In the lab, Ca2CdP2 (Cmc21) shows an optical gap of 1.98 eV (at an unstated temperature, by optical measurements).
Task: estimate the HSE06 result for Ca2CdP2 [Cmc21, No. 36].
Answer: calculated Eg 1.98 eV

Q: What does HSE06 give for Cu2AlBS4 [P-42m]?
A: The calculated smallest valence-to-conduction band separation at the same k-point is 2.27 eV, the ρ_calc is 3.72 g/cm3 and the decomposition energy (negative if stable) is 72 meV atom⁻¹.

Q: What does RPBE give for FeSeS [P2/m, No. 10] (1 + 1 superlattice)?
A: The directionally averaged hole effective mass (harmonic mean) is 0.716 mₑ.

Task: estimate the r2SCAN result for wolframite-type ScNbO4.
Answer: frequency of the highest optical mode at q = 0 neglecting LO–TO splitting 821 1/cm, dominant Raman peak position (120–400 cm⁻¹ window) 361 1/cm, differential Raman cross-section per unit volume of the most intense peak between 120 and 400 cm⁻¹ 188.5 10⁻⁹ per cm and steradian, differential Raman cross-section per unit volume summed over all non-LO lines between 120 and 400 cm⁻¹ 679.2 10⁻⁹ per cm and steradian and area of the most intense Raman band in the 120–400 cm⁻¹ range as a percentage of the full-spectrum area 11 %

In the lab, unstrained CeO2 (cubic fluorite, Fm-3m) shows a highest zone-centre phonon of 464 cm⁻¹ (ceramic, 300 K, Raman scattering).
Task: estimate the PBEsol result for cubic CeO2 (-1.5% biaxial strain in the (001) plane) (remark: without LO-TO splitting).
Answer: highest-frequency Γ mode without LO–TO splitting 461 1/cm

Task: estimate the PBE result for NbVOCl5 [Cc, No. 9].
Answer: max. atomic moment 1.68 Bohr magnetons, saturation magnetization 0.17 T and energetic preference for ferromagnetism over the lowest-lying alternative ordering 14 meV per magnetic atom

Q: What does PET-OMat-S (machine-learned potential) give for the (11-20) face of IrCoNiSi6 [P3m1, No. 156] (7.7 Å film)?
A: The specific surface energy is 1.33 J m-2.

Task: estimate the optB86b-vdW result for Tl2SeO3 [Cc].
Answer: net magnetic moment μ 0.00 μ_B/atom

Task: estimate the r2SCAN result for LiPtCuSi [F-43m, No. 216].
Answer: net magnetic moment μ 0.00 μ_B/atom

Q: What does PBE+D3 give for zinc-blende AlAs [F-43m] (+0.8% uniaxial strain along [001])?
A: The min. optical phonon freq. at Γ (imag. as negative) is 349.7 1/cm.

In the lab, bulk As (orthorhombic, Cmce) shows a band gap of 0.3 eV (approximate, electrical gap, conductivity vs temperature).
Q: What does optB88-vdW give for a sheet of As [Cmce] (3 layers)?
A: The calculated Eg^dir is 0.396 eV.

Q: What does r2SCAN give for CoNiAlSi2 [P3m1, No. 156]?
A: The ρ_calc is 5.44 g/cm3, the cohesive energy is 4.93 eV atom⁻¹ and the DOS at EF is 0.24 per eV per atom.

Experiment gives ScTe (P63/mmc) a volume of 24.71 Å³/atom (293 K, diffraction).
Q: What does r2SCAN give for ScTe [Fm-3m, No. 225]?
A: The mean atomic volume is 25.6 A^3/atom.

Q: What does r2SCAN+rVV10 give for Hf2InB2 [P-6m2, No. 187]?
A: The mean atomic volume is 14.6 A^3/atom.

Task: estimate the r2SCAN result for Cs2TlVO4 [Imm2, No. 44].
Answer: ρ_calc 5.35 g/cm3, decomposition energy (negative if stable) -16 meV atom⁻¹ and cohesive energy 4.58 eV atom⁻¹

Task: estimate the r2SCAN+rVV10 result for YAuO2 [P63/mmc].
Answer: ρ_calc 8.09 g/cm3, decomposition energy (negative if stable) 90 meV atom⁻¹ and cohesive energy 5.92 eV atom⁻¹

Experiment gives CuBr (F-43m) a volume of 23.09 Å³/atom (diffraction).
Q: What does MACE-MPA-0 (machine-learned potential) give for gamma-CuBr?
A: The mean atomic volume is 23.7 A^3/atom.

Q: What does r2SCAN+rVV10 give for K2PdBi2 [Cmmm, No. 65]?
A: The ρ_calc is 6.19 g/cm3, the decomposition energy (negative if stable) is 58 meV atom⁻¹, the cohesive energy is 2.67 eV atom⁻¹ and the DOS at EF is 0.497 per eV per atom.

Q: What does PBE+D3(BJ) give for CuAlAsBr [I212121, No. 24]?
A: The directionally averaged hole effective mass (harmonic mean) is 0.739 mₑ.

Measurements on AgCl (Fm-3m) find an electron mass of 0.43 m_e (polaron mass, cyclotron resonance).
Task: estimate the PBEsol result for rock-salt AgCl [Fm-3m, No. 225].
Answer: CBM effective mass 0.25 mₑ

Task: estimate the r2SCAN result for Heusler DyPd2Bi.
Answer: ΔHf -0.78 eV atom⁻¹

Task: estimate the PBEsol result for Sc2Co6Zn11 [Cm].
Answer: ρ_calc 7.56 g/cm3 and DOS at EF 0.84 per eV per atom

Task: estimate the r2SCAN+rVV10 result for RbNa2Bi [Fm-3m, No. 225].
Answer: ρ_calc 4.50 g/cm3, decomposition energy (negative if stable) -5 meV atom⁻¹ and cohesive energy 1.92 eV atom⁻¹

Q: What does PBEsol give for ZrNbN [P3m1, No. 156]?
A: The ρ_calc is 7.530 g/cm3, the mean NN distance is 2.201 Å, the lattice parameter along the a axis is 3.167 Å, the unit cell dimension c is 5.030 Å and the avg. NN distance at the Nb site (3 neighbors) is 2.182 Å.

Task: estimate the r2SCAN, harmonic result for Li2CaF4 [I4/mmm, No. 139].
Answer: min. optical phonon freq. at Γ (DFT-r2SCAN, neg. if imag.) 113 1/cm, ω_max(Γ) (r2SCAN, no LO-TO splitting) 553 1/cm, lowest phonon frequency at cell-doubling wave vectors from r2SCAN (negative values denote imaginary modes) 43 1/cm, max. imag. phonon freq. (r2SCAN, listed as negative, 0 if none) 0 1/cm, r²SCAN maximum phonon frequency ω_max 674 1/cm and r2SCAN phonon frequency averaged over all modes 297 1/cm

Q: What does PET-OMat-S+D3(BJ) (machine-learned potential) give for a free-standing 2D crystal of ScSbSe2Te [R3m, No. 160] (3 layers)?
A: The cleaving energy is 0.43 J m-2.

Q: What does r2SCAN+rVV10 give for RaMnO2 [Cmcm]?
A: The ΔHf is -2.35 eV atom⁻¹.

Q: What does PBEsol give for K5Na3S4 [P-43m, No. 215]?
A: The ε(0) is 7.5.

Task: estimate the rev-vdW-DF2 result for TlOCl [Pmmn].
Answer: net magnetic moment μ 0.00 μ_B/atom

Task: estimate the r2SCAN result for LaRhAs [I41md, No. 109].
Answer: ρ_calc 7.96 g/cm3, decomposition energy (negative if stable) -1 meV atom⁻¹, cohesive energy 5.37 eV atom⁻¹ and DOS at EF 0.49 per eV per atom

Experimentally, Zr3Ir (I-42m) has a volume of 20.59 Å³/atom (diffraction).
Q: What does PBE give for Zr3Ir [I-42m, No. 121]?
A: The mean atomic volume is 20.8 A^3/atom.

Task: estimate the r2SCAN+rVV10 result for VCl4 [P2/m, No. 10].
Answer: calculated Eg 1.11 eV